[EAM (force field)] L11 PtCu (R-3m), -0.8% biaxial strain in the (10-10) plane: volume = 12.7 Å³/atom
[r²SCAN] Mo5Ti (No. 10): volume = 15.6 Å³/atom
[r²SCAN+rVV10] HfY2Tl2Se6 (No. 12): volume = 29.4 Å³/atom
[r²SCAN+rVV10] ikunolite (Bi4S3): volume = 28.5 Å³/atom; vs measured: volume = 27.83 Å³/atom (diffraction)